| compound | symmetry | case | lab value | method | result |
|---|---|---|---|---|---|
| GePH | P3m1 | - | - | derived from a calculation of masses (PBEsol's bands fitted to HSE06's, with spin-orbit coupling) | limited electron density-of-states effective mass (HSE06) 1.18 m0 |
| orthoferrite SmFeO3 | Pnma | - | Néel temperature = 674 K (orthoferrite, canted antiferromagnet, printed as Tc) | r²SCAN linear response, Monte Carlo | Néel temperature from linear-response theory 626 K |
| Ga7AlN3As5 | Cm | - | - | MACE-MPA-0 (machine-learned potential) | lowest zone-center optical phonon frequency (negative if imaginary) 59.18 cm^-1 |
| pyrite-type RuSe2 | - | - | - | PBEsol | ν_H 0.237; speed of sound (longitudinal, polycrystalline) 5.994 km s⁻¹; v_t (polycrystal) 3.519 km s⁻¹; Debye temperature from elastic wave velocities 449.2 K |
| Ca6As2PI3 | C2/m | - | - | LDA | reciprocal of the direction-averaged inverse hole effective mass 0.569 m0 |
| Cr3F8 | Cmmm | - | - | r²SCAN+U | maximum local magnetic moment 2.96 μ_B; saturation magnetic polarisation J_s 0.00 T; energy gain of the FM state over the most stable alternative spin configuration -36 meV per magnetic atom |
| SrLa2Sn2As4 | P-3m1 | - | - | r²SCAN+rVV10 | net magnetic moment μ 0.0 μ_B/atom |
| Na5LuW4O16 | C2/m | - | Na5LuW4O16 (I41/a): volume = 14.07 Å³/atom (300 K, diffraction) | r2SCAN | volume 15 Å³ per atom |
| InGa2P3 | I-4m2 | - | - | GFN1-xTB (tight binding) | volume 23 Å³ per atom |
| TiCoBi | F-43m | - | - | r2SCAN | density ρ 9.77 g/cm3; ΔE vs. competing phases 1 meV/atom; cohesive energy 4.17 eV per atom |
| ceria (CeO2) | Fm-3m | - | density = 7.3 g/cm³ (cubic) | PBE | density ρ 7.01 g/cm3; cohesive energy 6.97 eV per atom |
| NbN | - | slab model of the (11-20) surface, about 9 Å thick, with Ta for the outermost Nb | - | PBE | electronic density of states near the Fermi level (within about 0.2 eV) 0.547 states/eV per atom |